Calculated properties

r2SCAN gives orthorhombic AgTaS₃ (Pnma) an average electron effective mass of 1.60 m_0.

r2SCAN predicts that crystalline ZrAlN2 on amorphous HfSiO4 with 4.5 O/nm² between them (remark: a learned potential made the glass; this method failed its lab check) has an effective work function (EWF) of 3.918 eV.

r²SCAN+U gives orthorhombic MnVO₄ (Cmcm) an average electron effective mass of 2.70 m_0.

r²SCAN with HSE06 band edges predicts that substitutional I (I_C) in diamond (C) has a zero-phonon line (ZPL) for electron capture at q = +2 of 3.30 eV, a reorganisation energy λ for electron capture by a centre of charge +2 of 0.40 eV, a ⟨ħω⟩ (e⁻ capture, initial q = +2) of 99 meV, a lower bound on the Huang–Rhys factor S for electron capture in charge state +2 of 4.0, a classical energy barrier to non-radiative electron capture by the defect in charge state +2 of 5.22 eV and a luminescence peak if a centre of charge +2 captures an electron radiatively of 2.90 eV.

r²SCAN+rVV10 gives perite PbBiO₂Cl a ΔH_f of -1.49 eV per atom.

rev-vdW-DF2 predicts that monoclinic Nb₂CSeTe (Cm) has a N(E) within ~0.4 eV of E_F of 0.275 states/eV per atom.

r2SCAN predicts that cubic NbNiRhIn (F4̄3m) has a net magnetic moment μ of 0.24 μB per atom.

r²SCAN+rVV10 shifted to the HSE06 gap gives triclinic C₈H₁₃NO₃ (P1̄) a n(0) of 1.63, an ε_∞ of 2.64, a RI at 589 nm of 1.64, a zero-frequency electronic birefringence Δn(0) of 0.156, a birefringence at 589 nm of 0.171 and a ν_d of 52.

r2SCAN predicts that monoclinic CoPa₂S₆ (P2₁/c) has a mean atoms-in-molecules (AIM) charge on Co of 0.75 e, a mean atoms-in-molecules (AIM) charge on Pa of 2.33 e and a mean atoms-in-molecules (AIM) charge on S of -0.90 e.

vdW-DF2 gives the (100) surface of Ba4ZnO (Cmcm) (10.2 Å film) an electron work function of 0.80 eV.

r2SCAN predicts that monoclinic MgCdHgZnO₄ (Cm) has a calculated band gap E_g of 0.21 eV.

r²SCAN with HSE06's shift predicts that amorphous 71Ta₂O₅–29Sc₂O₃ (mol%) (remark: a learned potential made the glass) has a calculated Tauc gap energy E_T of 4.735 eV and a refractive index at a wavelength of 633 nm of 2.097.

r²SCAN with HSE06 band edges gives Mg at the In position (Mg_In) in monoclinic InTa(PO₄)₂(SO₄) (Cc) (remark: further charges may be stable) a (0/-) acceptor level above the valence band of 1.93 eV and a (0/-) acceptor level below the conduction band of 3.12 eV.

r2SCAN gives a PtSi contact on Si (110), with O segregated at the interface an interfacial energy of -0.36 J m⁻².

r2SCAN predicts that a neutral Ge monovacancy (V_Ge) in orthorhombic Ge₂ON₂ (Cmc2₁) (Ge-rich) has a defect formation energy of 7.00 eV.

WC predicts that cubic ZnTe (F4̄3m) has a calculated band gap E_g of 1.22 eV. Measurements on ZnTe (F-43m) find a band gap of 2.26 eV (bulk).

r2SCAN predicts that monoclinic BaSr₂Sn₃O₉ (C2) has an electron DOS effective mass of 0.30 m_0, a conduction band effective density of states N_c at 300 K of 4.2e+18 per cm³, an energy difference between the first and second conduction bands of 1.25 eV, a hole effective mass m_p* of 1.9 m_0, a density-of-states mass m_d* for holes of 4.8 m_0 and a VB effective density of states at 300 K of 2.7e+20 per cm³.

r²SCAN+rVV10 predicts that gamma′-GaSe (R3̄m) has a bulk modulus B of 32 GPa. In the lab, GaSe (P-6m2) shows a bulk modulus of 34 GPa (give or take 2, by compression).

r²SCAN+rVV10 with HSE06 band edges predicts that Fe on Zn's site in ZnIn2Se2S2 (P1) has a zero-phonon line (ZPL) for electron capture at q = +1 of 1.33 eV, a reorganisation energy λ for electron capture by a centre of charge +1 of 0.23 eV, a ⟨ħω⟩ (e⁻ capture, initial q = +1) of 28 meV, a lower bound on the Huang–Rhys factor S for electron capture in charge state +1 of 8.1, a classical energy barrier to non-radiative electron capture by the defect in charge state +1 of 1.30 eV and a luminescence peak if a centre of charge +1 captures an electron radiatively of 1.10 eV.

HSE06 gives orthorhombic CsPrMo₂O₈ (Pccm) (remark: 4f levels left out) a calculated direct gap E_g^dir of 5.09 eV.

HSE06 on a learned potential's paths gives vacancy-mediated Ba self-diffusion in cubic Ba₂ZrTiO₆ (Fm3̄m) (ion charge: 2, path: the easiest) an activation energy for migration of 4.54 eV.

r2SCAN gives amorphous Cu₇₁Zr₂₉ alloy (remark: a learned potential made the glass) a harmonic vibrational heat capacity per unit mass at 100 K of 0.234 J/g·K, a harmonic vibrational heat capacity per unit mass at 150 K of 0.288 J/g·K, a harmonic vibrational heat capacity per unit mass at 200 K of 0.312 J/g·K, a harmonic vibrational heat capacity per unit mass at 250 K of 0.324 J/g·K, a harmonic vibrational heat capacity per unit mass at 300 K of 0.331 J/g·K and a harmonic vibrational heat capacity per unit mass at 400 K of 0.339 J/g·K.

HSE06 gives CdGeP₂ chalcopyrite (+0.8% biaxial strain in the (110) plane) a calculated band gap E_g of 1.65 eV. In the lab, CdGeP2 (chalcopyrite, I-42d) shows a band gap of 1.72 eV (300 K, direct, undoped).

HSE06, as a correction to r²SCAN+U gives the (10-10) surface of Rb2Ba4Mn5TeO18 (P-3m1) (remark: the crystal distorts in a learned potential) a surface HSE06-calculated ionization energy (IE) of 5.58 eV and a surface HSE06 electron affinity of 1.55 eV.

r²SCAN with HSE06 band edges predicts that N at the O position (N_O) in orthorhombic Ba₄Ti₃O₁₀ (Fmm2) (site 8d at 0.24 0 0.27, in the growth that favours it most) has a formation energy (charge +1, Fermi level at VBM) of 0.56 eV, a formation energy (charge 0, Fermi level at VBM) of 2.09 eV and a formation energy (charge -1, Fermi level at VBM) of 3.85 eV.

r2SCAN gives rhombohedral CsSn₂(AsO₄)₃ (R3̄c) (remark: has imaginary modes; without LO-TO splitting) an ω_max(Γ) of 1003 cm⁻¹.

r2SCAN predicts that cubic Zr₆AgAu (Pm3̄) has an average volume per atom of 21.1 Å^3/atom.

r2SCAN predicts that the (110) surface of CaMgSi2O6 (C2/c) (ending in O over Ca) has an out-of-plane displacement of outer oxygen atoms (positive away from the slab centre) of 0.04 angstrom.

r2SCAN gives hexagonal La₃ZnAl₃Ge₂ (P6̄2m) a reflectance at a wavelength of 450 nm of 58 %, a reflectance at a wavelength of 550 nm of 58 %, a reflectance at a wavelength of 633 nm of 58 % and a reflectance at a wavelength of 650 nm of 59 %.

HSE06 with spin–orbit coupling gives conduction-band electrons in cubic Hg₃Te₂Cl₂ (I2₁3) a (S²σ/τ)_max at T = 300 K of 10 ×10¹⁰ W/(m K² s), a (S²σ/τ)_max at T = 600 K of 28 ×10¹⁰ W/(m K² s) and a (S²σ/τ)_max at T = 900 K of 50 ×10¹⁰ W/(m K² s).

r2SCAN gives BaPdGeSi2 (I4mm) an occupation n_5p per Ba atom of 5.9, a centre of gravity of the occupied Ba 5p states with respect to the Fermi energy of -13.32 eV, an occupation n_4d per Pd atom of 9.3, a centre of gravity of the occupied Pd 4d states with respect to the Fermi energy of -3.89 eV, an occupation n_4s per Ge atom of 1.5 and a centre of gravity of the occupied Ge 4s states with respect to the Fermi energy of -8.39 eV.

r2SCAN gives Gd2SiO5 (C2/c) a root-mean-square displacement of Gd along one axis at 0 K of 0.032 angstrom, a root-mean-square displacement of Si along one axis at 0 K of 0.040 angstrom and a root-mean-square displacement of O along one axis at 0 K of 0.058 angstrom.